Computed values

Q: What does r²SCAN+U+rVV10 give for RbTl2MoBr8 in P2/m, No. 10?
A: The formation energy is -0.93 eV per atom.

Q: What does WC give for RbKLi2S2 in P4mm, No. 99?
A: The formation energy is -1.25 eV per atom.

Q: What does r2SCAN give for Li2Zn3P2H2 in R-3m?
A: The formation energy is -0.30 eV per atom.

Task: estimate the r²SCAN+rVV10 result for CeSi in Pnma, No. 62.
Answer: formation energy -0.73 eV per atom

Task: estimate the r2SCAN result for Hf2Ta4Ga3C3 in C2/c, No. 15.
Answer: formation energy -0.70 eV per atom

Q: What does PBEsol give for Sc2Hf2CoIrCu2 in P-4m2, No. 115?
A: The formation energy is -0.46 eV per atom.

Q: What does optB88-vdW give for Cd2Ge2BiAs3 in C2, No. 5 (remark: doubtful: it includes the strain energy of another functional's geometry)?
A: The formation energy is 0.02 eV per atom.

Task: estimate the r2SCAN result for GdRh3Si2 in P6/mmm, No. 191.
Answer: formation energy -1.06 eV per atom

Q: What does r2SCAN give for CrCo5 in C2/m, No. 12?
A: The formation energy is 0.15 eV per atom.

Q: What does PBEsol give for FeSiAl in I4mm, No. 107?
A: The formation energy is -0.42 eV per atom.

Task: estimate the optB88-vdW result for MgPd2Al in Fm-3m, No. 225 (remark: doubtful: it includes the strain energy of another functional's geometry).
Answer: formation energy -0.81 eV per atom

Task: estimate the PBEsol result for Pu4Tc7Ge6 in Im-3m, No. 229.
Answer: formation energy -0.27 eV per atom

Q: What does mBEEF give for Ni2CuAl in I4/mmm, No. 139?
A: The formation energy is -0.45 eV per atom.
In experiments on Ni2CuAl (alloy, Pm-3m), the formation enthalpy is -155.6 kJ/mol (high-temperature direct reaction calorimetry).

Q: What does r²SCAN+U give for Cs3Np2OCl10 in C2/m?
A: The formation energy is -2.28 eV per atom.

Task: estimate the r2SCAN result for a disordered solid solution of CaGe1−xSnx (x = 0.5) in Cmcm, No. 63.
Answer: formation energy -0.73 eV per atom

Task: estimate the r2SCAN result for Ba3Mg4Ag2 in C2/m, No. 12.
Answer: formation energy -0.09 eV per atom

Task: estimate the r2SCAN result for Ba4Tl3InSb4 in Cm.
Answer: formation energy -0.84 eV per atom

Q: What does LDA give for FeAsSe in P21/c (remark: doubtful: it includes the strain energy of another functional's geometry)?
A: The formation energy is -0.39 eV per atom.

Task: estimate the r²SCAN+U result for La2CoRuO8 in P-1.
Answer: formation energy -2.13 eV per atom

Q: What does r²SCAN+D4 give for Tl4Ta2S11 in P-1, No. 2?
A: The formation energy is -0.69 eV per atom.

Q: What does MS1 give for V2PdAu in P4/mmm, No. 123?
A: The formation energy is -0.25 eV per atom.

Q: What does PET-OMat-S (machine-learned potential) give for InAl4P2Sb3 in R3m, No. 160?
A: The formation energy is -0.20 eV per atom.

Q: What does PBEsol give for CuNbO3 in R-3?
A: The formation energy is -1.96 eV per atom.

Q: What does r²SCAN+rVV10 give for Cu2PtBr6 in R-3, No. 148?
A: The formation energy is -0.37 eV per atom.

Q: What does r2SCAN give for Ba2Sc2Ag2Te5Se in Amm2, No. 38?
A: The formation energy is -1.40 eV per atom.

Task: estimate the vdW-DF2 result for trippkeite (CuAs2O4).
Answer: formation energy -1.15 eV per atom

Task: estimate the r²SCAN+rVV10 result for La5As4Se in Immm, No. 71.
Answer: formation energy -1.96 eV per atom

Q: What does PBEsol give for Ag4Zn2Al in I4/mmm, No. 139?
A: The formation energy is 0.00 eV per atom.

Q: What does r2SCAN give for K3ClF6 in P2_1/c, No. 14?
A: The formation energy is -2.06 eV per atom.

Q: What does r²SCAN+rVV10 give for HgTe2 in P3_221, No. 154?
A: The formation energy is -0.07 eV per atom.

Task: estimate the r2SCAN result for La8CoPdPt2 in P2/m, No. 10.
Answer: formation energy -0.53 eV per atom

Q: What does MACE-MPA-0 (machine-learned potential) give for CGeSi6 in Cm, No. 8?
A: The formation energy is 0.17 eV per atom.